HSE run on orthorhombic Si2N2O, S_i diffusion, q = 0 finished: barrier to migration in the [0 0 1] direction = 0.56 eV
r²SCAN run on CaCO3 [P-1, No. 2] (remark: without LO-TO splitting) finished: top zone-centre optical mode = 1487 cm-1 [experimental value: CaCO3 (Pnma): highest zone-centre phonon = 1575 cm⁻¹ (298 K, Raman spectroscopy)]
PBE0 run on monoclinic HfO2 [P21/c, No. 14], copper–sulfur complex (Cu_i–S_O) (remark: the host may rearrange around S_O–Cu_i(+8); S_O–Cu_i(+8) may not be converged; S_O–Cu_i(+7) may not be converged; the host may rearrange around S_O–Cu_i(+7); a level of S_O–Cu_i may be missing) finished: (8+/7+) charge transition level above the VBM = 0.91 eV
r²SCAN run on silver tin phosphide (Ag4SnP10) [R3m, No. 160], (10-14) facet, terminated by 3 P over Ag finished: work function = 5.12 eV
r²SCAN+U run on DyFeO3 orthoferrite finished: NN Fe–O separation = 2.00 Å, NN Dy–O separation = 2.23 Å
HSE06 with spin–orbit coupling run on copper zinc tin sulfide (Cu2ZnSnS4) [Pmn21, No. 31], hole transport finished: Seebeck coefficient at 600 K and a carrier concentration of 1e+18 cm⁻³ = 632 uV/K, Seebeck coefficient at 600 K and a carrier concentration of 1e+19 cm⁻³ = 436 uV/K, Seebeck coefficient at 600 K and a carrier concentration of 1e+20 cm⁻³ = 252 uV/K, Seebeck coefficient at 600 K and a carrier concentration of 1e+21 cm⁻³ = 113 uV/K
r²SCAN+rVV10 run on iron tantalum sulfide (FeTa2S6) [Cm, No. 8] finished: rigidity modulus = 29.2 GPa, Young's modulus of elasticity = 73.7 GPa, ν = 0.26, density = 6.13 g/cm3, modulus of hydrostatic compression = 37.0 GPa, elastic anisotropy index Aᵁ = 5.6
r²SCAN with spin–orbit coupling run on BaSF [C2/m, No. 12], hole transport finished: Seebeck coefficient at 600 K and a carrier concentration of 1e+18 cm⁻³ = 784 uV/K, Seebeck coefficient at 600 K and a carrier concentration of 1e+19 cm⁻³ = 586 uV/K, Seebeck coefficient at 600 K and a carrier concentration of 1e+20 cm⁻³ = 387 uV/K, Seebeck coefficient at 600 K and a carrier concentration of 1e+21 cm⁻³ = 185 uV/K